{"compound": "Ir", "space_group": "R3̄m, #166", "method": "PET-OMAD-S (machine-learned potential)", "entropy at 298.15 K [J/(mol K)]": 34.80, "experiment": "Ir (fcc, Fm-3m): standard entropy 8.48 cal/(mol K) (298 K)"}
{"compound": "magnesium lanthanum copper phosphide MgLaCuP₂", "space_group": "P3m1, #156", "method": "PET-OMAD-S (machine-learned potential)", "entropy at 298.15 K [J/(mol K)]": 160.55}
{"compound": "BaAgP", "space_group": "P63/mmc", "method": "DFT-PBEsol", "entropy at 298.15 K [J/(mol K)]": 120.96}
{"compound": "hafnium oxide HfO₂", "space_group": "P4₂/nmc, #137", "system": "at a pressure of 7.5 GPa", "method": "PET-OMAD-S (machine-learned potential)", "entropy at 298.15 K [J/(mol K)]": 57.81, "experiment": "HfO2 (phase not stated) at ambient pressure: standard entropy 14.18 cal/(mol K) (298 K)"}
{"compound": "IrRh intermetallic", "space_group": "P6̄m2, #187", "method": "DFT-PBEsol", "entropy at 298.15 K [J/(mol K)]": 68.56}
{"compound": "InAl2SbAs2", "space_group": "P3m1", "method": "DFT-PBEsol", "entropy at 298.15 K [J/(mol K)]": 201.90}
{"compound": "RuNi₂Al₃ intermetallic", "space_group": "P4/mmm, #123", "method": "PET-OMAD-S (machine-learned potential)", "entropy at 298.15 K [J/(mol K)]": 149.34}
{"compound": "ordered ScSb₀.₅As₀.₅", "space_group": "R3̄m, #166", "method": "PET-OMAD-S (machine-learned potential)", "entropy at 298.15 K [J/(mol K)]": 65.82}
{"compound": "indium gallium nitride In₂GaN₃", "space_group": "P3̄m1, #164", "method": "PET-OMAD-S (machine-learned potential)", "entropy at 298.15 K [J/(mol K)]": 142.20}
{"compound": "zirconium oxide Zr₂O", "space_group": "P3̄m1, #164", "method": "PET-OMAD-S (machine-learned potential)", "entropy at 298.15 K [J/(mol K)]": 76.32}
{"compound": "barium sulfide BaS", "space_group": "P6₃/mmc, #194", "method": "DFT-r2SCAN", "entropy at 298.15 K [J/(mol K)]": 78.24, "experiment": "BaS (Fm-3m): standard entropy 78.2 J/(mol K) (298.15 K, evaluated compilation)"}
{"compound": "zirconium molybdenum nitride ZrMoN₂", "space_group": "P6̄m2, #187", "method": "PET-OMAD-S (machine-learned potential)", "entropy at 298.15 K [J/(mol K)]": 76.36}
{"compound": "cadmium aluminum bismuth telluride CdAlBiTe", "space_group": "R3m, #160", "method": "DFT-r2SCAN", "entropy at 298.15 K [J/(mol K)]": 169.64}
{"compound": "WIr intermetallic", "space_group": "P4/mmm, #123", "method": "DFT-r2SCAN", "entropy at 298.15 K [J/(mol K)]": 71.58}
{"compound": "As1 Cu1 S1 Si1", "space_group": "R3m, #160", "method": "DFT-r2SCAN", "entropy at 298.15 K [J/(mol K)]": 110.00}
{"compound": "alpha-rhombohedral B", "system": "at a pressure of 5 GPa", "method": "PET-OMAD-S (machine-learned potential)", "entropy at 298.15 K [J/(mol K)]": 5.065, "experiment": "B (phase not stated) at ambient pressure: standard entropy 1.4 cal/(mol K)"}
{"compound": "NiAs-type IrSn", "method": "DFT-PBEsol", "entropy at 298.15 K [J/(mol K)]": 79.36}
{"compound": "Te", "space_group": "P3₁21, #152", "method": "PET-OMAD-S (machine-learned potential)", "entropy at 298.15 K [J/(mol K)]": 48.04, "experiment": "standard entropy 50 J/(mol K) (298 K)"}
{"compound": "Ru", "method": "PET-OMAD-S (machine-learned potential)", "entropy at 298.15 K [J/(mol K)]": 26.82, "experiment": "standard entropy 28.535 J/(mol K) (298.15 K)"}
{"compound": "NbAl3", "space_group": "P4/mmm", "method": "DFT-r2SCAN", "entropy at 298.15 K [J/(mol K)]": 104.16}
{"compound": "aluminum boride AlB₂", "space_group": "P6/mmm, #191", "method": "DFT (LDA)", "entropy at 298.15 K [J/(mol K)]": 34.92, "experiment": "standard entropy 34.73 J/(mol K) (298.15 K)"}
{"compound": "TaPt₂ intermetallic", "space_group": "I4/mmm, #139", "method": "DFT-r2SCAN", "entropy at 298.15 K [J/(mol K)]": 128.94}
{"compound": "strontium zirconium nitride SrZrN₂", "space_group": "R3̄m, #166", "method": "DFT-r2SCAN", "entropy at 298.15 K [J/(mol K)]": 88.60}
{"compound": "calcium gold phosphide CaAuP", "space_group": "P6₃/mmc, #194", "method": "DFT-PBEsol", "entropy at 298.15 K [J/(mol K)]": 109.80}
{"compound": "GeSi3", "space_group": "P-3m1", "method": "PET-OMAD-S (machine-learned potential)", "entropy at 298.15 K [J/(mol K)]": 94.04}
{"compound": "C3 Si2 Ti1", "space_group": "P3m1, #156", "method": "DFT-r2SCAN", "entropy at 298.15 K [J/(mol K)]": 64.38}
{"compound": "PtIr₂ intermetallic", "space_group": "P3̄m1, #164", "method": "DFT-r2SCAN", "entropy at 298.15 K [J/(mol K)]": 113.82}
{"compound": "hafnium tantalum nitride HfTaN₂", "space_group": "P3̄m1, #164", "method": "DFT-PBEsol", "entropy at 298.15 K [J/(mol K)]": 88.12}
{"compound": "cadmium tin sulfide Cd₂SnS₃", "space_group": "P3̄m1, #164", "method": "PET-OMAD-S (machine-learned potential)", "entropy at 298.15 K [J/(mol K)]": 239.64}
{"compound": "SrMg2N2", "space_group": "P-3m1", "method": "DFT-PBEsol", "entropy at 298.15 K [J/(mol K)]": 100.15}
{"compound": "RuAl₂ intermetallic", "space_group": "I4/mmm, #139", "method": "PET-OMAD-S (machine-learned potential)", "entropy at 298.15 K [J/(mol K)]": 67.89}
{"compound": "ordered LaP₀.₅As₀.₅", "space_group": "R3̄m, #166", "method": "DFT-r2SCAN", "entropy at 298.15 K [J/(mol K)]": 73.30}